Simulation summary

Formula	Space group	System	Method	Remark	Result	lab value
Cu3MnGa2Se6	Fdd2	-	r2SCAN	-	net moment 0.33 μB/atom	-
orthorhombic CuTaGe	No. 62	-	r2SCAN	metallic, and in good metals electrons carry most of the heat	bulk over shear modulus 2.24; longitudinal sound speed 4.97 km/s; transverse sound speed 2.63 km/s; mean sound speed 2.94 km/s; Debye temperature 358 K; minimum lattice thermal conductivity 0.95 W/(m K)	-
cubic AgRhMg2	No. 225	-	r2SCAN	-	volume 16.1 Å³/atom	-
La12Co6Si	Im-3	-	r2SCAN + SOC	-	orbital moments (spins along b, Co) 0.040 μB; orbital moments (spins along a, La) -0.002 μB; orbital moments (spins along a, Co) 0.043 μB	-
tetragonal PtCo	No. 129	-	r2SCAN	-	energy of formation -0.07 eV/atom	PtCo (P4/mmm): formation enthalpy = -25 kJ/mol (thermochemical compilation)
InLaYAl	F-43m	-	SCAN	-	density of states within about 0.2 eV of the Fermi level 0.444 states/eV per atom; mean Fermi velocity 4.910 10⁵ m/s	-
W2RhIr	Pmm2	-	r2SCAN	-	states at the Fermi level 0.64 per eV per atom	-
triclinic ordered Sr8AuZr1.5Ti5.5O24	No. 1	-	r2SCANh	-	energy of formation -3.20 eV/atom	-
tetragonal NiCoLaAs2	No. 129	-	r2SCAN + SOC	-	spin magnetisation 0.14 T	-
AgCdInS3	Cm	Ag on Cd's site, in the growth that favours it most	r2SCAN+rVV10 with HSE06 band edges	-	formation energy with Fermi level in mid gap 0.34 eV	-
monoclinic SnIn2La2	No. 12	-	r2SCAN	-	states at Fermi level with spin-orbit coupling 0.16 per eV per atom	-
Pb2SSe	C2/m	-3% biaxial strain in the (001) plane, other dimensions held	PBEsol	-	energy relative to the unstrained cell 23.61 meV/atom; mean in-plane stress, positive in tension -5.014 GPa	-
BaSrNiZn	R3m	-	r2SCAN+rVV10	-	mean Bader basin volume (Ba) 40.8 Å³; mean Bader basin volume (Sr) 38.1 Å³; mean Bader basin volume (Ni) 27.2 Å³; mean Bader basin volume (Zn) 24.7 Å³	-
rhombohedral Al4Pt3Co	No. 146	P = 4.5 GPa	r2SCAN	-	lowest optical phonon at the zone centre (negative if imaginary) 102.5 cm⁻¹	-
tetragonal AlZn3Cu4	No. 139	-	r2SCAN	-	energy of formation -0.15 eV/atom	-
monoclinic Mn5HgBr12	No. 12	-	HSE06	-	sizes of the largest moments within atomic spheres (Mn) 4.58 μB	-
C3H10ClN3S	P-1	-	r2SCAN+rVV10	-	elastic constant (C45) -1.0 GPa; elastic constant (C46) -0.5 GPa; elastic constant (C56) 0.7 GPa	-
orthorhombic ordered Mg0.75Zn0.25O	No. 65	Li_Mg, 2a position (0, 0, 0), optimal growth conditions for forming this defect	r2SCAN with HSE06 band edges	further charges may be stable	formation energy with Fermi level at valence band top (charge +1) 1.67 eV; formation energy with Fermi level at valence band top (charge 0) 1.03 eV; formation energy with Fermi level at valence band top (charge -1) 2.21 eV	-
cubic PuLiCs2F6	No. 225	-	r2SCAN	-	energy above hull 54 meV/atom; cohesive energy 4.58 eV/atom; density 5.90 g/cm³; formation energy with spin-orbit coupling -3.416 eV/atom	-
wurtzite CdTe	No. 186	-	PET-OMAD-S (machine-learned potential)	-	volume 34.3 Å³/atom	CdTe (F-43m): volume = 34.01 Å³/atom (diffraction)
trigonal Pt2Co3	No. 164	-	PBEsol	doubtful	magnetocrystalline anisotropy (positive for an easy axis) 0.153 meV/atom; magnetocrystalline anisotropy per volume (positive for an easy axis) 1.944 MJ/m³	-
cubic HfAg3NaTe4	No. 215	-	HSE06	-	theoretical smallest direct gap 2.996 eV; hole mass (harmonic mean over directions) 0.513 m_e	-
hexagonal AlNb2HfC2	No. 194	-	HSE06	-	bulk modulus 207 GPa	-
ZrNI	R-3m	holes	r2SCAN + SOC	The undoped crystal's own electrons and holes change the coefficient by 10 μV/K or more up to 10¹⁸ per cm³ at 600 K and up to 10¹⁹ at 900 K, and the second set's often at heavier doping and lower temperature too. Those values hang on the gap, and on giving electrons and holes the same relaxation time. r2SCAN usually makes a gap too narrow. HSE06 gives these bands a gap of 1.07 eV	Seebeck coefficient at 600 K (doping 1e+18 per cm³) 471 μV/K; Seebeck coefficient at 600 K (doping 1e+19 per cm³) 336 μV/K; Seebeck coefficient at 600 K (doping 1e+20 per cm³) 156 μV/K; Seebeck coefficient at 600 K (doping 1e+21 per cm³) 47 μV/K	-